According to PBE, BGaP2 (space group P-4m2) has an electron effective mass of 0.26 electron masses.
At the r²SCAN+rVV10 level, LiBaSb (space group P63/mmc) shows an electron effective mass of 0.40 electron masses.
At the PBE level, HAlO2 (space group Pmn21) shows an electron effective mass of 0.39 electron masses.
At the LDA level, HfSiC2 (space group R3m) (remark: doubtful) shows an electron effective mass of 0.64 electron masses.
At the PBEsol level, cubic cadmium(II) selenide (space group F-43m) shows an electron effective mass of 0.05 electron masses. Experiment gives CdSe (F-43m) an electron mass of 0.119 m_e (film, doped, 10.5 nm, 4.2 K, cyclotron resonance).
At the BLYP level, Mg2SiO4 (space group Fd-3m) (at 5 GPa) shows an electron effective mass of 0.41 electron masses.
According to LDA, AlBNP (space group P3m1) (-1% uniaxial strain along [11-20]) has an electron effective mass of 0.42 electron masses.
According to TPSS, Ba2ZnN2 (space group I4/mmm) has an electron effective mass of 0.79 electron masses.
At the PBE level, ZrHfO4 (space group I41/a) shows an electron effective mass of 0.87 electron masses.
According to r²SCAN+rVV10, a nanosheet of SiSSe (space group P3m1) (3 layers) has an electron effective mass of 0.26 electron masses.
According to r2SCAN, Mg2HgSSe2 (space group I-4m2) has an electron effective mass of 0.17 electron masses.
According to r2SCAN, In2GeSiO6 (space group P-31c) has an electron effective mass of 0.31 electron masses.